First-principles data

1. tetragonal HgSnTe4Tl2 (#121): DFT-r2SCAN density 7.58 g/cm³, energy above competing phases -6 meV/atom, cohesive energy 2.42 eV/atom
2. cubic BaBiHgK (#216): HSE06 with spin-orbit coupling band gap with spin-orbit coupling in HSE06 0.77 eV, spin splitting at the valence edge in HSE06 81 meV, Rashba coefficient of the valence edge in HSE06 1.58 eV Å, share of the valence edge's spins on one axis in HSE06 50 %, overall share of the valence edge's spins on one axis in HSE06 33 %, spin splitting at the conduction edge in HSE06 12 meV
3. ThNBr (P4/nmm): optB86b-vdW energy of formation -2.08 eV/atom
4. orthorhombic Lu3SbSe6 (#43): r2SCAN+rVV10 volume 27.3 Å³/atom
5. tetragonal As3GaIn2 (#119), +1.5% biaxial strain parallel to (001): DFT-PBEsol energy relative to the unstrained cell 2.831 meV/atom, mean in-plane stress, positive in tension 1.145 GPa
6. monoclinic Bi2S3Sb2Te3 (#8), atomically thin sheet, 2 ML: PET-OMAD-S+D3(BJ) (machine-learned potential) cleavage energy 0.65 J/m2
7. SrCd2P2 (P-3m1): WC calculated band gap 0.74 eV; vs observed: band gap 1.29 eV (a direct gap, at 298 K, by photoluminescence, on a powder)
8. hexagonal HgS2Ta (#194): r2SCAN+rVV10, for the best-conducting or the mean polarisation energy of the lowest plasmon for the best-conducting or the mean polarisation 1.45 eV
9. InGaN2 (P3m1), -1.2% biaxial strain in the (0001) plane: DFT-PBE hole mass (harmonic mean over directions) 0.167 m_e
10. D022 Al3V (#139), uniaxial [110] strain of -1.6%: DFT-PBE volume 14.5 Å³/atom
11. orthorhombic AlSbSrTe4 (#62): DFT-r2SCAN energy of formation -0.78 eV/atom
12. orthorhombic Fe2GeN3 (#44): DFT-r2SCAN energy of formation -0.11 eV/atom